Simulation summary

formula; space group; system; method; remark; result; observed
V2Al3; C2/m; +1% uniaxial deformation along [001]; PET-OMAD-S (machine-learned potential); -; frequency of the lowest Γ-point optical mode (negative values denote imaginary frequencies) 197.8 cm⁻¹; -
ordered Sr0.5Ca0.5F2; P4/mmm; -; PBEsol; -; "frequency of the lowest Γ-point optical mode (negative values denote imaginary frequencies) 145.5 cm⁻¹; average lattice thermal conductivity at 300 K 4.786 W m⁻¹ K⁻¹; κL perpendicular to c at 300 K 5.239 W m⁻¹ K⁻¹; lattice thermal conductivity κL along c at 300 K 3.881 W m⁻¹ K⁻¹; isotopically pure lattice thermal conductivity κ_pure at 300 K, averaged over x, y and z 4.793 W m⁻¹ K⁻¹"; Sr0.5Ca0.5F2 (alloy, Fm-3m): thermal conductivity 3.38 W/(m K) (295 K)
RaBaSe2; R-3m; -; PBEsol; -; "frequency of the lowest Γ-point optical mode (negative values denote imaginary frequencies) 63.00 cm⁻¹; ⟨ε∞⟩ 5.412; directionally averaged long-wavelength refractive index 2.326; ne − no 0.003"; -
LaPd4Zn; Cmmm; -4.5% biaxial strain in the (100) plane; PBEsol; -; frequency of the lowest Γ-point optical mode (negative values denote imaginary frequencies) 50.12 cm⁻¹; -
As2STe2; P2/m; -; rev-vdW-DF2; -; frequency of the lowest Γ-point optical mode (negative values denote imaginary frequencies) -110.5 cm⁻¹; -
BAl4Sb5; I-4; -; r²SCAN; -; "frequency of the lowest Γ-point optical mode (negative values denote imaginary frequencies) 86.25 cm⁻¹; ⟨ε∞⟩ 11.24; directionally averaged long-wavelength refractive index 3.353"; -
Zr2Si2TeSe; P4mm; -1% biaxial strain in the (110) plane; PBEsol; -; frequency of the lowest Γ-point optical mode (negative values denote imaginary frequencies) 95.50 cm⁻¹; -
PtSe; R3m; +2% (0001) biaxial strain; PBEsol; -; frequency of the lowest Γ-point optical mode (negative values denote imaginary frequencies) 77.50 cm⁻¹; -
Cu2ZnSnSe3Te; Cm; +2.4% biaxial strain in the (001) plane; r²SCAN; -; frequency of the lowest Γ-point optical mode (negative values denote imaginary frequencies) 57.19 cm⁻¹; -
AgCNS; Pnnm; +1.5% (001) biaxial strain; MACE-MPA-0 (machine-learned potential); -; frequency of the lowest Γ-point optical mode (negative values denote imaginary frequencies) 16.83 cm⁻¹; -
fergusonite lutetium niobate; -; -; PET-MAD-S 1.6 (machine-learned potential); -; frequency of the lowest Γ-point optical mode (negative values denote imaginary frequencies) 107.5 cm⁻¹; -
SrInZn2Ga; Imm2; -; PBEsol; -; "frequency of the lowest Γ-point optical mode (negative values denote imaginary frequencies) 73.58 cm⁻¹; electron-phonon coupling strength λ 0.401; electron mean free path at 300 K 9.957 nm"; -
InS; Pnnm; -; PBEsol; -; "frequency of the lowest Γ-point optical mode (negative values denote imaginary frequencies) 40.77 cm⁻¹; average lattice thermal conductivity at 300 K 4.247 W m⁻¹ K⁻¹; isotopically pure lattice thermal conductivity κ_pure at 300 K, averaged over x, y and z 4.255 W m⁻¹ K⁻¹"; -
Lu4SnC2As; P-6m2; -; PET-OMat-S (machine-learned potential); -; frequency of the lowest Γ-point optical mode (negative values denote imaginary frequencies) 40.09 cm⁻¹; -
HfZrCu; I4mm; -; PBEsol; -; "frequency of the lowest Γ-point optical mode (negative values denote imaginary frequencies) 134.4 cm⁻¹; phonon resistivity ρph perpendicular to c at T = 300 K 24.66 micro-ohm cm; phonon-induced electrical resistivity in the c direction at 300 K 31.98 micro-ohm cm; electron-phonon coupling strength λ 0.350; electron mean free path at 300 K 6.927 nm"; -
SrGeN2; I-42d; -; r²SCAN; -; frequency of the lowest Γ-point optical mode (negative values denote imaginary frequencies) 127.7 cm⁻¹; -
CaLi2InS4; I-42m; -; PBEsol; -; frequency of the lowest Γ-point optical mode (negative values denote imaginary frequencies) 66.65 cm⁻¹; -
ordered Sr0.5Ca0.5O; P4/mmm; cell parameters taken from CaCdO2; vdW-DF-cx; -; frequency of the lowest Γ-point optical mode (negative values denote imaginary frequencies) 133.5 cm⁻¹; -
Pb2CdI6; P-31m; -0.75% biaxial strain in the (0001) plane; r2SCAN+D3(BJ); -; frequency of the lowest Γ-point optical mode (negative values denote imaginary frequencies) 18.50 cm⁻¹; -
TiAg; Pmma; (010) biaxial strain, ε∥ = +2.4%, ε⊥ = 0; PBEsol; -; frequency of the lowest Γ-point optical mode (negative values denote imaginary frequencies) 79.17 cm⁻¹; -
Li2BaAsP; I4mm; -; PET-OMat-S (machine-learned potential); -; frequency of the lowest Γ-point optical mode (negative values denote imaginary frequencies) 109.2 cm⁻¹; -
ordered AgIn0.5Ga0.5Se0.5Te1.5; P1; pressurized to 4 GPa; r²SCAN; doubtful: this method may have relaxed the cell to another structure than the given one; frequency of the lowest Γ-point optical mode (negative values denote imaginary frequencies) 23.61 cm⁻¹; -
W4Nb3Mo; Cm; +1.5% biaxial strain in the (001) plane, other dimensions held; r²SCAN; -; frequency of the lowest Γ-point optical mode (negative values denote imaginary frequencies) 139.6 cm⁻¹; -
CoNiCd2; P4/mmm; -; r²SCAN; -; frequency of the lowest Γ-point optical mode (negative values denote imaginary frequencies) 105.8 cm⁻¹; -
HfZr2; P6/mmm; -; HSE06; -; frequency of the lowest Γ-point optical mode (negative values denote imaginary frequencies) 102.4 cm⁻¹; -
Ga2AlBi3; Pmm2; -; r²SCAN; "metallic, and in good metals electrons carry most of the heat; the lattice part leaves out scattering by electrons, so may be too high"; "frequency of the lowest Γ-point optical mode (negative values denote imaginary frequencies) 31.25 cm⁻¹; average lattice thermal conductivity at 300 K 17.91 W m⁻¹ K⁻¹; isotopically pure lattice thermal conductivity κ_pure at 300 K, averaged over x, y and z 17.99 W m⁻¹ K⁻¹"; -
chalcopyrite CuBSe2; I-42d; -; PBEsol; -; "frequency of the lowest Γ-point optical mode (negative values denote imaginary frequencies) 74.76 cm⁻¹; ⟨ε∞⟩ 9.951; directionally averaged long-wavelength refractive index 3.155"; -
B4PAs2Sb; Pmm2; +1% biaxial strain in the (100) plane; PBEsol; -; "frequency of the lowest Γ-point optical mode (negative values denote imaginary frequencies) 119.2 cm⁻¹; average lattice thermal conductivity at 300 K 193.0 W m⁻¹ K⁻¹; isotopically pure lattice thermal conductivity κ_pure at 300 K, averaged over x, y and z 224.0 W m⁻¹ K⁻¹"; -
WNi4; I4/m; +1.2% uniaxial strain along [110]; MEAM (force field); -; frequency of the lowest Γ-point optical mode (negative values denote imaginary frequencies) 185.4 cm⁻¹; -
Sc5InYN7; R3m; -; PET-OMat-S+D3(BJ) (machine-learned potential); -; "frequency of the lowest Γ-point optical mode (negative values denote imaginary frequencies) 76.04 cm⁻¹; average lattice thermal conductivity at 300 K 11.63 W m⁻¹ K⁻¹; κL perpendicular to c at 300 K 12.96 W m⁻¹ K⁻¹; lattice thermal conductivity κL along c at 300 K 8.989 W m⁻¹ K⁻¹; isotopically pure lattice thermal conductivity κ_pure at 300 K, averaged over x, y and z 11.64 W m⁻¹ K⁻¹"; -
Ti3SnO8; P-43m; cell parameters taken from Zr3SnO8; r²SCAN; -; frequency of the lowest Γ-point optical mode (negative values denote imaginary frequencies) -230.6 cm⁻¹; -
Cs2KRbSe2; P-4m2; -; MACE-MPA-0 (machine-learned potential); -; frequency of the lowest Γ-point optical mode (negative values denote imaginary frequencies) 43.88 cm⁻¹; -